First-principles data

Q: What does r²SCAN give for scandium nickel aluminum germanide (Sc2Ni4AlGe3) (P-4m2)?
A: The magnitude of the Al quadrupole coupling constant is 5.68 MHz and the highest Al NQR frequency is 1.70 MHz.

Q: What does r²SCAN give for HfZrMoZn (P4mm)?
A: The ω_p is 4.75 eV, the r.m.s. Fermi speed is 4.26 ×10⁵ m/s, the product of resistivity and mean free path is 9.93 ×10⁻¹⁶ Ω m², the lowest Drude plasma frequency is 3.97 eV, the ħω_p (max) is 5.09 eV and the ρλ product along the best axis is 8.72 ×10⁻¹⁶ Ω m².

Q: What does r²SCAN give for Ca2Ni3IrP4 (P-4m2)?
A: The N_3d(E_F) of Ca in states/(eV·Ca atom) is 0.21, the N_3d(E_F) of Ni in states/(eV·Ni atom) is 0.45, the N_5d(E_F) of Ir in states/(eV·Ir atom) is 0.52 and the N_3p(E_F) of P in states/(eV·P atom) is 0.29.

Task: estimate the PBEsol result for TaW4MoP6 (P3m1).
Answer: density of states within about 0.4 eV of the Fermi energy 0.796 states/eV per atom

Task: estimate the r²SCAN result for tetragonal indium(II) telluride (I4/mcm) (+0.8% [001] uniaxial strain).
Answer: median energy of optical transitions 3.233 eV, strain energy per atom 0.325 meV per atom and uniaxial stress σ (positive in tension) 0.385 GPa

Task: estimate the r²SCAN result for the La-Au-Al compound La2AuAl3 (P6_3/mmc).
Answer: bulk resistivity times mean free path along the axis where the product is largest 29.8 ×10⁻¹⁶ Ω m²

Q: What does r²SCAN give for the Hf-Pd-Al compound Hf3Pd4Al (P4/mmm)?
A: The volume per atom is 17.1 Å³/atom.

Q: What does HSE06 give for LiBaTeF (P4/nmm)?
A: The theoretical minimum direct energy gap is 3.384 eV.

Task: estimate the r²SCAN result for BaLaY3Si3O13 (P-1).
Answer: magnetic moment 0.00 μB/atom

Q: What does r²SCAN+rVV10 shifted to the HSE06 gap give for RbPbBr2Cl (I4/mcm)?
A: The refractive index for 589 nm light polarised normal to the c axis is 2.11 and the refractive index along the c axis at 589 nm is 2.04.

Q: What does r²SCAN+rVV10 give for Cs4PaSe4 (I-42m)?
A: The density of states effective mass for electrons is 20 m_e, the 300 K effective density of conduction-band states N_C is 2.2e+21 cm⁻³, the separation between the lowest conduction band and the next one of the same spin is 0.00 eV, the spin splitting between the conduction band edges is 0.56 eV, the effective mass of holes is 27 m_e and the m_h* (DOS) is 12 m_e.

Q: What does r²SCAN give for orthorhombic thulium barium copper oxide?
A: The stiffness matrix element C44 is 57.0 GPa, the stiffness matrix element C55 is 46.9 GPa and the stiffness matrix element C66 is 101 GPa.

Task: estimate the r²SCAN with hybrid band edges result for the a-Sr0.8Ga0.2O1.1/4H-SiC insulator-semiconductor interface (remark: a learned potential made the glass).
Answer: valence band offset (VBO, barrier for holes) 1.90 eV

Task: estimate the r²SCAN result for the Y-Pt-Au compound Y6PtAu5 (Immm).
Answer: wavelength of the dip in reflectivity 400 nm and dip reflectance 29 %

Task: estimate the r²SCAN with spin–orbit coupling result for hole transport in Zr-Pd-In-Bi compound Zr2Pd2InBi (I-42d) (remark: The undoped crystal's own electrons and holes change the coefficient by 10 μV/K or more up to 10¹⁹ per cm³ at 600 K and up to 10²⁰ at 900 K, and the second set's often at heavier doping and lower temperature too. Those values, of which some even have their sign reversed, hang on the gap, and on giving electrons and holes the same relaxation time. HSE06 gives these bands a gap of 0.56 eV).
Answer: max. power factor/τ (T = 300 K) 12 ×10¹⁰ W/(m K² s), max. power factor/τ (T = 600 K) 31 ×10¹⁰ W/(m K² s) and max. power factor/τ (T = 900 K) 44 ×10¹⁰ W/(m K² s)

Q: What does r²SCAN give for erbium manganese germanide (ErMn2Ge2) (I4/mmm) (remark: 4f moments left out)?
A: The max. atomic moment is 3.48 μB, the magnetization is 0.00 T, the magnitude of the spin polarization at the Fermi level is 0.00 % and the energetic preference for ferromagnetism over the lowest-lying alternative ordering is -50 meV per magnetic atom.
In the lab, it shows an ordered moment of 7.7 μB (for Er, 4.2 K, neutron powder diffraction).

Task: estimate the r²SCAN+rVV10 result for hafnium tin sulfide (HfSnS4) (P2/m).
Answer: m_h* (DOS) 3.1 m_e, VB effective density of states at 300 K 1.4e+20 cm⁻³ and VB1–VB2 splitting 0.14 eV

Q: What does LMBJ give for MgB2S4 (I4/m)?
A: The m_h* (harmonic average over directions) is 0.784 m_e.

Task: estimate the r²SCAN result for the (10-11) surface of Er3Pd2CuIn3 (P-62m).
Answer: surface formation energy 1.32 J/m^2

Task: estimate the r²SCAN+U result for tetragonal tungsten bronze K2CeNb5O15.
Answer: density of states effective mass for electrons 2.6 m_e, 300 K effective density of conduction-band states N_C 1.1e+20 cm⁻³, separation between the lowest conduction band and the next one of the same spin 0.00 eV, spin splitting between the conduction band edges 0.01 eV, effective mass of holes 41 m_e and m_h* (DOS) 11 m_e

Task: estimate the r²SCAN+rVV10 result for Ag(111) deposited on Rb2S3(010), coincidence cell 4.
Answer: smallest cross-interface atomic separation 2.59 angstrom and interface dipole potential 1.14 eV

Q: What does r²SCAN give for thorium palladium germanide (ThPd2Ge2) (I4/mmm)?
A: The C_abs/V of a small sphere in water (400–700 nm) is 19 μm²/μm³ and the C_abs/V of a small sphere in water (700–1350 nm) is 7.3 μm²/μm³.

Task: estimate the r²SCAN result for yttrium iridium platinum silicide (YIrPtSi2) (P4/nmm).
Answer: C_abs/V of a small sphere in water (400–700 nm) 16 μm²/μm³ and C_abs/V of a small sphere in water (700–1350 nm) 7.5 μm²/μm³

Task: estimate the r²SCAN+rVV10 result for NaUBr6 (C2/c).
Answer: theoretical E_g^dir 1.63 eV and theoretical band gap with SOC 1.37 eV